r2SCAN shifted to the HSE06 gap predicts that ordered Cs0.5Rb0.5BiO2 (C2) has a long-wavelength index of refraction of 1.95, a high-frequency dielectric constant of 3.81, an index of refraction at 589 nm of 2.02, a long-wavelength refractive-index anisotropy of 0.161, a birefringence value (Δn) at λ = 589 nm of 0.189 and an Abbe number Vd of 19.
r2SCAN shifted to the HSE06 gap predicts that GdScO3 (R-3c) has a long-wavelength index of refraction of 2.06, a high-frequency dielectric constant of 4.23, an index of refraction at 589 nm of 2.10, a long-wavelength refractive-index anisotropy of 0.095, a birefringence value (Δn) at λ = 589 nm of 0.099 and an Abbe number Vd of 40. In experiments on GdScO3 (Pnma), the refractive index is 2.17 (film, ellipsometry at 400 nm).
r2SCAN+rVV10 shifted to the HSE06 gap gives C7H5BrClNO2 (P1) a long-wavelength index of refraction of 1.77, a high-frequency dielectric constant of 3.15, an index of refraction at 589 nm of 1.82, a long-wavelength refractive-index anisotropy of 0.324, a birefringence value (Δn) at λ = 589 nm of 0.359 and an Abbe number Vd of 24.
r2SCAN+rVV10 shifted to the HSE06 gap gives Cs2LiAsI6 (Fm-3m) a long-wavelength index of refraction of 2.38, a high-frequency dielectric constant of 5.68, an index of refraction at 589 nm of 2.73, an E_onset (direct absorption, α = 1/μm) of 2.49 eV, a calculated onset energy in excess of the band gap Eg of 0.36 eV and an E_onset (direct absorption, α = 10/μm) of 2.62 eV.
r2SCAN+rVV10 shifted to the HSE06 gap predicts that Ba3NCl3 (C2/m) has a long-wavelength index of refraction of 1.88, a high-frequency dielectric constant of 3.55, an index of refraction at 589 nm of 1.96, a long-wavelength refractive-index anisotropy of 0.135, a birefringence value (Δn) at λ = 589 nm of 0.181 and an E_onset (direct absorption, α = 1/μm) of 2.98 eV.
r2SCAN shifted to the HSE06 gap predicts that KCa2Nb3O10 (P21/m) has a long-wavelength index of refraction of 2.03, a high-frequency dielectric constant of 4.13, an index of refraction at 589 nm of 2.09, a long-wavelength refractive-index anisotropy of 0.060, a birefringence value (Δn) at λ = 589 nm of 0.057 and an Abbe number Vd of 26.
r2SCAN+rVV10 shifted to the HSE06 gap gives C9H6CoN8O2 (C2) a long-wavelength index of refraction of 1.84, a high-frequency dielectric constant of 3.40, an index of refraction at 589 nm of 1.90, a long-wavelength refractive-index anisotropy of 0.391, a birefringence value (Δn) at λ = 589 nm of 0.408 and an Abbe number Vd of 20.
r2SCAN shifted to the HSE06 gap gives LiIn(CN2)2 (Pbcn) a long-wavelength index of refraction of 1.96, a high-frequency dielectric constant of 3.83, an index of refraction at 589 nm of 2.00, a long-wavelength refractive-index anisotropy of 0.677, a birefringence value (Δn) at λ = 589 nm of 0.734 and an Abbe number Vd of 29.
r2SCAN+rVV10 shifted to the HSE06 gap gives C13H21BrMgO (P-1) a long-wavelength index of refraction of 1.67, a high-frequency dielectric constant of 2.79, an index of refraction at 589 nm of 1.70, a long-wavelength refractive-index anisotropy of 0.168, a birefringence value (Δn) at λ = 589 nm of 0.191 and an Abbe number Vd of 31.
r2SCAN shifted to the HSE06 gap gives CeNF (P4/nmm) a long-wavelength index of refraction of 2.59, a high-frequency dielectric constant of 6.70, an index of refraction at 589 nm of 3.00, a long-wavelength refractive-index anisotropy of 0.289, a birefringence value (Δn) at λ = 589 nm of 0.447 and an E_onset (direct absorption, α = 1/μm) of 2.56 eV.
r2SCAN shifted to the HSE06 gap gives BaIr4S8 (C2/m) a long-wavelength index of refraction of 3.32, a high-frequency dielectric constant of 11.0, an index of refraction at 589 nm of 3.91, a long-wavelength refractive-index anisotropy of 0.142, a birefringence value (Δn) at λ = 589 nm of 0.190 and an E_onset (direct absorption, α = 1/μm) of 1.84 eV.
r2SCAN+rVV10 shifted to the HSE06 gap predicts that KGa2PaBr8 (P2/m) has a long-wavelength index of refraction of 2.02, a high-frequency dielectric constant of 4.08, an index of refraction at 589 nm of 2.29, a long-wavelength refractive-index anisotropy of 0.039, a birefringence value (Δn) at λ = 589 nm of 0.413 and an E_onset (direct absorption, α = 1/μm) of 1.87 eV.
r2SCAN+rVV10 shifted to the HSE06 gap gives C6H8CdCl2N2 (P21/m) a long-wavelength index of refraction of 1.79, a high-frequency dielectric constant of 3.22, an index of refraction at 589 nm of 1.84, a long-wavelength refractive-index anisotropy of 0.279, a birefringence value (Δn) at λ = 589 nm of 0.315 and an Abbe number Vd of 25.
r2SCAN shifted to the HSE06 gap predicts that Cs2CeF6 (P-3m1) has a long-wavelength index of refraction of 1.54, a high-frequency dielectric constant of 2.37, an index of refraction at 589 nm of 1.55, a long-wavelength refractive-index anisotropy of 0.029, a birefringence value (Δn) at λ = 589 nm of 0.031 and an Abbe number Vd of 55.
r2SCAN+U+rVV10 shifted to the HSE06 gap predicts that CdCoBr4 (C2221) has a long-wavelength index of refraction of 1.90, a high-frequency dielectric constant of 3.61, an index of refraction at 589 nm of 1.96, a long-wavelength refractive-index anisotropy of 0.065, a birefringence value (Δn) at λ = 589 nm of 0.072 and an Abbe number Vd of 22.
r2SCAN shifted to the HSE06 gap gives ScSnF7 (P21/c) a long-wavelength index of refraction of 1.50, a high-frequency dielectric constant of 2.26, an index of refraction at 589 nm of 1.51, a long-wavelength refractive-index anisotropy of 0.012, a birefringence value (Δn) at λ = 589 nm of 0.012 and an Abbe number Vd of 74.
r2SCAN shifted to the HSE06 gap predicts that ordered LaOBr0.25Cl0.75 (P4mm) has a long-wavelength index of refraction of 1.98, a high-frequency dielectric constant of 3.91, an index of refraction at 589 nm of 2.01, a long-wavelength refractive-index anisotropy of 0.034, a birefringence value (Δn) at λ = 589 nm of 0.035 and an Abbe number Vd of 42.
r2SCAN+rVV10 shifted to the HSE06 gap gives C15H10CsNO5 (P21) a long-wavelength index of refraction of 1.82, a high-frequency dielectric constant of 3.32, an index of refraction at 589 nm of 1.90, a long-wavelength refractive-index anisotropy of 0.405, a birefringence value (Δn) at λ = 589 nm of 0.485 and an Abbe number Vd of 13.
r2SCAN shifted to the HSE06 gap gives Ba3HfTi2O9 (P-3m1) a long-wavelength index of refraction of 2.19, a high-frequency dielectric constant of 4.82, an index of refraction at 589 nm of 2.27, a long-wavelength refractive-index anisotropy of 0.002, a birefringence value (Δn) at λ = 589 nm of 0.002 and an Abbe number Vd of 22.
r2SCAN shifted to the HSE06 gap gives PaTiO4 (P2/c) a long-wavelength index of refraction of 3.02, a high-frequency dielectric constant of 9.12, a long-wavelength refractive-index anisotropy of 0.806, a birefringence value (Δn) at λ = 589 nm of 1.264 and an E_onset (direct absorption, α = 1/μm) of 1.50 eV.
r2SCAN+rVV10 shifted to the HSE06 gap gives CaInBr3 (Cmcm) a long-wavelength index of refraction of 2.03, a high-frequency dielectric constant of 4.12, an index of refraction at 589 nm of 2.11, a long-wavelength refractive-index anisotropy of 0.015, a birefringence value (Δn) at λ = 589 nm of 0.018 and an Abbe number Vd of 18.
r2SCAN+rVV10 shifted to the HSE06 gap predicts that C6H8O5 (P2/c) has a long-wavelength index of refraction of 1.75, a high-frequency dielectric constant of 3.08, an index of refraction at 589 nm of 1.80, a long-wavelength refractive-index anisotropy of 0.337, a birefringence value (Δn) at λ = 589 nm of 0.383 and an Abbe number Vd of 23.
r2SCAN+rVV10 shifted to the HSE06 gap predicts that RbTl2TmCl6 (R-3) has a long-wavelength index of refraction of 1.79, a high-frequency dielectric constant of 3.20, an index of refraction at 589 nm of 1.83, a long-wavelength refractive-index anisotropy of 0.007, a birefringence value (Δn) at λ = 589 nm of 0.008 and an Abbe number Vd of 30.
r2SCAN shifted to the HSE06 gap predicts that Na3Ca3AlP4 (P63mc) has a long-wavelength index of refraction of 2.56, a high-frequency dielectric constant of 6.55, an index of refraction at 589 nm of 2.87, a long-wavelength refractive-index anisotropy of 0.016, a birefringence value (Δn) at λ = 589 nm of 0.048 and an E_onset (direct absorption, α = 1/μm) of 2.24 eV.
r2SCAN shifted to the HSE06 gap gives Mg8ZnN6 (P63/mcm) a long-wavelength index of refraction of 2.18, a high-frequency dielectric constant of 4.74, an index of refraction at 589 nm of 2.33, a long-wavelength refractive-index anisotropy of 0.102, a birefringence value (Δn) at λ = 589 nm of 0.048 and an E_onset (direct absorption, α = 1/μm) of 2.22 eV.
r2SCAN shifted to the HSE06 gap predicts that Lu6IrO12 (R-3) has a long-wavelength index of refraction of 2.33, a high-frequency dielectric constant of 5.43, an index of refraction at 589 nm of 3.25, a long-wavelength refractive-index anisotropy of 0.025, a birefringence value (Δn) at λ = 589 nm of 0.460 and an E_onset (direct absorption, α = 1/μm) of 2.04 eV.
r2SCAN shifted to the HSE06 gap gives NaCd2F5 (Cmcm) a long-wavelength index of refraction of 1.43, a high-frequency dielectric constant of 2.05, an index of refraction at 589 nm of 1.44, a long-wavelength refractive-index anisotropy of 0.008, a birefringence value (Δn) at λ = 589 nm of 0.009 and an Abbe number Vd of 64.
r2SCAN shifted to the HSE06 gap with spin–orbit coupling gives SrPbS2 (P4/mmm) a long-wavelength index of refraction of 3.21, a high-frequency dielectric constant of 10.3, an index of refraction at 589 nm of 3.57, a long-wavelength refractive-index anisotropy of 0.047, a birefringence value (Δn) at λ = 589 nm of 0.101 and an E_onset (direct absorption, α = 1/μm) of 0.70 eV.
r2SCAN shifted to the HSE06 gap predicts that Zr3Pd4Bi4 (I-42m) has a long-wavelength index of refraction of 4.44, a high-frequency dielectric constant of 19.7, an index of refraction at 589 nm of 5.02, a long-wavelength refractive-index anisotropy of 0.065, a birefringence value (Δn) at λ = 589 nm of 1.154 and an E_onset (direct absorption, α = 1/μm) of 1.28 eV.
r2SCAN shifted to the HSE06 gap gives Ta2O5 (Pmma) a long-wavelength index of refraction of 2.20, a high-frequency dielectric constant of 4.85, an index of refraction at 589 nm of 2.27, a long-wavelength refractive-index anisotropy of 0.315, a birefringence value (Δn) at λ = 589 nm of 0.368 and an Abbe number Vd of 24. As measured, Ta2O5 (phase not stated) has a refractive index of 2.24 (single crystal, at 514.5 nm) and an electronic permittivity of 4.84 (refractive index squared).
r2SCAN+rVV10 shifted to the HSE06 gap predicts that Bi3InSn2Se8 (C2/m) has a long-wavelength index of refraction of 3.91, a high-frequency dielectric constant of 15.3, an index of refraction at 589 nm of 4.99, a long-wavelength refractive-index anisotropy of 0.402, a birefringence value (Δn) at λ = 589 nm of 0.612 and an E_onset (direct absorption, α = 1/μm) of 1.07 eV.
r2SCAN+rVV10 shifted to the HSE06 gap predicts that C10H26O6P2Sn (P-1) has a long-wavelength index of refraction of 1.59, a high-frequency dielectric constant of 2.54, an index of refraction at 589 nm of 1.61, a long-wavelength refractive-index anisotropy of 0.045, a birefringence value (Δn) at λ = 589 nm of 0.049 and an Abbe number Vd of 56.